Task: estimate the r2SCAN+rVV10 result for AlCdSbTe [R3m].
Answer: V/N 32 A^3/atom

Q: What does SevenNet-l3i5 (machine-learned potential) give for BiFe₂Pd₉ [I4/mmm] (I4/mmm-type order, 56% pairs of dissimilar atoms)?
A: The V/N is 16 A^3/atom.

Task: estimate the r2SCAN+rVV10 result for Zr2GeTe [R3m].
Answer: V/N 22 A^3/atom

Task: estimate the DFT (PBEsol) result for Al₅Pt₃Ti [Imm2] (under uniaxial strain of +2% in the [100] direction).
Answer: V/N 17 A^3/atom

Q: What does GFN1-xTB (tight binding) give for MoNbSe₄ [P3̄m1] (remark: doubtful: it relaxed to a cell whose proportions differ from the given one's by over 8%)?
A: The V/N is 19 A^3/atom.

Task: estimate the PET-OMat-S (machine-learned potential) result for Ag₂In₃Ni₆Pd [P3m1].
Answer: V/N 15 A^3/atom

Q: What does r2SCAN+rVV10 give for Br₅PaPu [P2₁/m]?
A: The V/N is 30 A^3/atom.

Q: What does r2SCAN+rVV10 give for Br₄CdCsRb [P2₁/m]?
A: The V/N is 37 A^3/atom.

Q: What does r2SCAN+rVV10 give for AuS₂Se₃Sn₆ [C2/m]?
A: The V/N is 25 A^3/atom.

Task: estimate the DFT (PBEsol) result for O₃SrTi [I4/m] (+2% (001) biaxial strain).
Answer: V/N 14 A^3/atom
As measured, unstrained O3SrTi (Pm-3m) has a volume of 11.91 Å³/atom (diffraction).

Q: What does r2SCAN meta-GGA give for Ni7GaSb2As2 [I4/mmm]?
A: The V/N is 15 A^3/atom.

Q: What does r2SCAN meta-GGA give for TiNi6Al [P4/mmm]?
A: The V/N is 11 A^3/atom.